DFT results

When TaV5C6 (C2/m) is calculated with DFT-r2SCAN, the C46 is 19.5 GPa.
We ran DFT-r2SCAN on type-II clathrate Si (Fd3̄m, No. 227) and found that its strongest IR peak position is 272 1/cm, its intensity of the strongest IR band is 0.36 km/mol, its total integrated IR intensity is 0.77 km/mol and its highest polar LO phonon frequency is 477 1/cm. When Si (diamond, Fd-3m) is measured, the zone-centre LO phonon is 520 cm⁻¹ (degenerate with TO, Raman).
When rhombohedral InAl₃N₄ (R3m, No. 160) (under biaxial strain of +2.4% in the (0001) plane) is calculated with DFT-PBEsol, the strain energy per atom is 15.46 meV/atom and the average of the two in-plane principal stresses (tension taken as positive) is 8.748 GPa.
When CdPtH6 (R-3) is calculated with SevenNet-l3i5 (machine-learned potential), the c44 is 2.69 GPa, the Poisson's ratio from the Hill-averaged bulk and shear moduli is 0.411, the aggregate compressional wave velocity V_P is 1.944 km/s, the v_t (polycrystal) is 0.754 km/s and the elastic Debye temperature θ_D is 116.7 K.
We ran LAK on Sr2CdO3 (P-3m1) and found that its E_form is -2.47 eV/atom.
When cubic BeTe (F4̄3m, No. 216) is calculated with BEEF-vdW, the G_iso is 40.3 GPa, the polycrystalline elastic modulus E is 97.7 GPa, the isotropic Poisson ratio ν is 0.212, the c11 is 97.2 GPa, the c12 is 36.3 GPa and the c13 is 36.3 GPa. Experimentally, BeTe (F-43m) has a C11 of 89 GPa (film, Raman frequencies of folded acoustic phonons).
When substitutional antimony on the tellurium site (6-fold site) in Bi2Te3-type In₂Te₃ (substitution level 1/21) is calculated with rVV10, the energy of substitution is 0.72 eV.
We ran r2SCAN+rVV10 with HSE06 band edges on RbNdS₂(101̄4) deposited on InGaAs₂(100) [zincblende (110)] (remark: 4f levels left out) and found that its band offset VBM(RbNdS₂) − VBM(InGaAs₂) is -1.51 eV and its band offset CBM(RbNdS₂) − CBM(InGaAs₂) is 1.01 eV.